Computed values

Mn$_{5}$Cd$_{4}$SbTe$_{8}$ [I$\bar{4}$m2], (211) surface plane
functional: r2SCAN+rVV10
surface energy: 0.5 J/m²

CdHg$_{2}$MgSe$_{4}$ [I$\bar{4}$2m], (001) surface plane, terminated by a half-occupied layer of Hg, with 2 Se beneath, from the bulk band edges
functional: HSE06
surface electron affinity: 4.9 eV

ZrIn$_{2}$I$_{4}$Cl$_{2}$ [C2/m]
functional: r2SCAN+rVV10
field gradient Vzz (Cl): 4.30 ×10²¹ V/m²
field gradient's asymmetry (Cl): 0.22
quadrupole coupling size (Cl): 8.49 MHz
highest NQR line (Cl): 4.28 MHz

Tl2LaYS4 [P2/m]
functional: r2SCAN+rVV10
formation energy: -1.7 eV per atom

AlPO$_{4}$ [I$\bar{4}$]
functional: r2SCAN
volume: 15 Å³ per atom
expt.: volume = 12.94 Å³/atom (diffraction)

Cu2MnAl Heusler alloy [Fm-3m], (111) surface, ending in half a plane of Cu over Mn
functional: r2SCAN
work function: 3.9 eV

Sn$_{2}$NiTi$_{8}$ [Cm]
functional: r2SCAN
net magnetic moment: 0.0 μB per atom

ErNd$_{2}$K$_{3}$O$_{6}$ [C2/m]
functional: r2SCAN
electron density of states mass: 1.4 m_e
effective density of conduction states at 300 K: 4e+19 per cm³
distance to the next conduction band: 0.65 eV
hole mass: 3.6 m_e
hole density of states mass: 6.8 m_e
effective density of valence states at 300 K: 4.4e+20 per cm³

AlCuNiPd [I$\bar{4}$m2]
functional: MACE-MPA-0 (machine-learned potential)
lowest optical phonon at the zone centre (negative if imaginary): 125.7 cm⁻¹

MoGaF$_{6}$ [R$\bar{3}$]
functional: r2SCAN+U
elastic constant (C15): -12.6 GPa

Au$_{2}$BaSiSe$_{3}$S [P1]
functional: r2SCAN and r2SCAN+rVV10
remark: signs depend on the cell's orientation
Pockels coefficient (r63): 0.39 pm/V
Pockels coefficient (r32): -0.37 pm/V
Pockels coefficient (r13): 0.37 pm/V
Pockels coefficient (r42): -0.34 pm/V
Pockels coefficient (r51): -0.34 pm/V
Pockels coefficient (r33): 0.32 pm/V

Ga2RuBr8 [C2/m]
functional: r2SCAN+rVV10
volume: 29 Å³ per atom

CsYCrCl6 [C2]
functional: r2SCAN+U+rVV10
mean Bader charge (Cs): 0.90 e
mean Bader charge (Y): 2.18 e
mean Bader charge (Cr): 1.39 e
mean Bader charge (Cl): -0.75 e

ordered GaSb$_{0.5}$P$_{0.5}$ [I$\bar{4}$2d]
functional: r2SCAN with HSE06 band edges
p type limit above valence band: -0.75 eV
n type limit below conduction band: 0.06 eV

CaPd3Ti4O12 [Im-3]
functional: HSE06
calculated band gap: 2.1 eV

GdVO4 [I41/amd]
functional: rVV10
isotropic shear modulus: 45.3 GPa
isotropic Young's modulus: 122 GPa
isotropic Poisson's ratio: 0.343
elastic constant C11: 234 GPa
elastic constant C12: 45.6 GPa
elastic constant C13: 81.9 GPa

Ag3NpI2Br6 [C2/m], 237Np Mössbauer spectrum
functional: r2SCAN
isomer shift against NpAl2 (Np): -1 mm/s

In$_{0.0625}$Ga$_{0.9375}$As$_{0.5}$Sb$_{0.5}$/GaAs heterojunction, coherently strained to (001)-oriented In$_{0.4375}$Ga$_{0.5625}$As
functional: HSE06 + SOC
electron barrier from the first layer into the second: -0.213 eV
hole barrier from the first layer into the second: 0.306 eV
calculated first layer's gap: 0.713 eV
calculated second layer's gap: 0.806 eV

PuCoBaSe$_{3}$ [Cmcm]
functional: r2SCAN+rVV10
volume: 26 Å³ per atom

GaZn$_{3}$O$_{4}$ [I$\bar{4}$2m]
functional: LDA
volume: 12 Å³ per atom

CClN [I4mm]
functional: SevenNet-0+D3(BJ) (machine-learned potential)
remark: without LO-TO splitting
highest zone-center phonon frequency: 2258 cm⁻¹
expt.: CClN (Pmmn): highest zone-centre phonon = 2210 cm⁻¹ (polycrystal, 78 K, Raman)

HgAg$_{2}$GeS$_{4}$ [I$\bar{4}$2m]
functional: r2SCAN
electron-phonon coupling λ with 0.1 holes per atom in r2SCAN: 0.48
logarithmic mean energy of the phonons that couple with 0.1 holes per atom in r2SCAN: 8.4 meV
superconducting temperature by anisotropic theory with 0.1 holes per atom in r2SCAN: 0.9 K
superconducting temperature with 0.1 holes per atom in r2SCAN: 0.8 K

Ga$_{4}$NP$_{2}$As [Cm], (010) surface plane, thickness t = 3.7 Å
functional: PBEsol
surface energy: 0.6 J/m²

AlPtCoTi [F$\bar{4}$3m]
functional: r2SCAN
reflectance at 589 nm: 50.16 %
refractive index at 589 nm: 4.965
extinction coefficient at 589 nm: 2.065
refractive index at 193 nm: 2.100
extinction coefficient at 193 nm: 2.564

GaMgAgSe$_{3}$ [Cm]
functional: r2SCAN + SOC
remark: The undoped crystal's own electrons and holes change the coefficient by 10 μV/K or more up to 10¹⁹ per cm³ at 900 K, and the second set's often at heavier doping and lower temperature too. Those values hang on the gap, and on giving electrons and holes the same relaxation time. r2SCAN usually makes a gap too narrow. HSE06 gives these bands a gap of 1.30 eV
undoped Seebeck coefficient (best conducting, 600 K): -209 μV/K
undoped Seebeck coefficient (best conducting, 900 K): -133 μV/K
undoped Seebeck coefficient (second, 600 K): -599 μV/K
undoped Seebeck coefficient (second, 900 K): -424 μV/K
undoped Seebeck coefficient (third, 600 K): -655 μV/K
undoped Seebeck coefficient (third, 900 K): -454 μV/K

Rh$_{2}$BaSi$_{9}$ [C2/c], point defect P$_\text{Si}$, 4e site (0, 0.75, 0.25)
functional: DD-RSH-CAM
remark: further charges may be stable
transition level above valence band (+1/0): 0.17 eV
transition level below conduction band (+1/0): 0.00 eV

Cr$_{2}$W$_{3}$ [P4/mmm]
functional: r2SCAN
log moment slope with log volume: 14.9
hydrostatic bulk modulus: 295 GPa

rutile SnO$_{2}$, In$_\text{Sn}$–H$_\text{i}$ center
functional: HSE06
transition level above valence band (+1/0): 0.25 eV
transition level below conduction band (+1/0): 2.59 eV

CuCsS [Pnma]
functional: r2SCAN+rVV10
calculated band gap: 1.6 eV

Ba2SrPoO6 [R-3]
functional: r2SCAN shifted to the HSE06 gap
onset of direct absorption at 1 per μm: 3.87 eV
calculated onset above band gap: 0.40 eV
onset of direct absorption at 10 per μm: 4.24 eV
direct absorption at 589 nm: 0.00 per μm
efficiency of an ideal solar cell 0.5 μm thick by direct absorption: 0.2 %

Pt$_{2}$CrNb [P4/mmm]
functional: r2SCAN
field gradient's asymmetry (Nb): 0.00
field gradient Vzz (Cr): 0.97 ×10²¹ V/m²
field gradient's asymmetry (Cr): 0.00

ZnMo2O4 [Fd-3m]
functional: r2SCAN+U
largest atomic moment: 1.74 μB
magnetisation: 0.00 T
lead of parallel spins over the best other order: -226 meV per magnetic atom